Compound	Space group	Case	Theory	Volume per atom [Å^3/atom]	measured
NaBO2	Cmc21	-	PBEsol	13.2	NaBO2 (R-3c): volume 11.08 Å³/atom (diffraction)
SrMoO3	Imma	+0.8% biaxial strain in the (001) plane	r²SCAN	12.6	-